Within r2SCAN meta-GGA, Sc3Zr2In (space group Pmc21, #26) is found to have a largest spin moment within a sphere of 0.18 μB.
Within r2SCAN meta-GGA, Cr4As3 (space group Cm, #8) is found to have a largest spin moment within a sphere of 3.30 μB.
AgPdP2O7 (space group C2, #5) was studied in r2SCAN meta-GGA, where its largest spin moment within a sphere equals 1.12 μB.
Li6MnBr8 (space group Fm-3m, #225) was studied in r²SCAN+U, where its largest spin moment within a sphere equals 4.56 μB.
HgCrSbCl6 (space group P312, #149) was studied in r²SCAN+U+rVV10, where its largest spin moment within a sphere equals 2.74 μB.
Within r2SCAN meta-GGA, Y5Fe2B6 (space group R-3m) is found to have a largest spin moment within a sphere of 1.51 μB.
Within r2SCAN meta-GGA, Sr2MnInS5 (space group Cmc21, #36) is found to have a largest spin moment within a sphere of 3.83 μB and a best other order less best altermagnet of -12 meV per magnetic atom.
Within r²SCAN+U+rVV10, Tl4FeCl6 (space group Cc, #9) is found to have a largest spin moment within a sphere of 3.47 μB, a mean spin splitting in the top 1 eV of filled states of 0.017 eV, a mean spin splitting in the bottom 1 eV of empty states of 0.022 eV and a best other order less best altermagnet of -0.2 meV per magnetic atom.
Rb2Y2NpSe6 (space group C2/m, #12) was studied in r²SCAN+rVV10, where its largest spin moment within a sphere equals 3.05 μB.
EuSc2Se4 (space group Pnma, #62) was studied in r2SCAN meta-GGA, where its largest spin moment within a sphere equals 6.84 μB and its best other order less best altermagnet equals -0.4 meV per magnetic atom.
MoI3 (space group P63/mcm, #193) was studied in r²SCAN+U+rVV10, where its largest spin moment within a sphere equals 2.47 μB, its mean spin splitting in the top 1 eV of filled states equals 0.035 eV, its mean spin splitting in the bottom 1 eV of empty states equals 0.083 eV and its best other order less best altermagnet equals 0.1 meV per magnetic atom.
BaNi2(PO4)2 (space group R-3, #148) was studied in r²SCAN+U, where its largest spin moment within a sphere equals 1.72 μB. In the lab, BaNi2(PO4)2 (R-3) shows an ordered moment of 2 μB (for Ni, 4.2 K, neutron diffraction).
Within r2SCAN meta-GGA, Hf5MoFe4 (space group P4/mmm) is found to have a largest spin moment within a sphere of 1.40 μB.
Within r2SCAN meta-GGA, Sc3CrC4 (space group Immm, #71) is found to have a largest spin moment within a sphere of 2.26 μB.
Sr4Ca3MnO8 (space group R-3m, #166) was studied in r²SCAN+U, where its largest spin moment within a sphere equals 4.43 μB.
Within r2SCAN meta-GGA, 6H-perovskite Ba3CaRu2O9 is found to have a largest spin moment within a sphere of 1.41 μB and a best other order less best altermagnet of -22 meV per magnetic atom.